At the r2SCAN meta-GGA level, Hf2ZnN (Cmcm) shows a volume of 16 Å3/atom. At the r2SCAN meta-GGA level, UIrGe (Pnma) shows a theoretical band gap Eg of 0.0 eV. Experimentally, it has a band gap of 0 eV (a metal, no gap).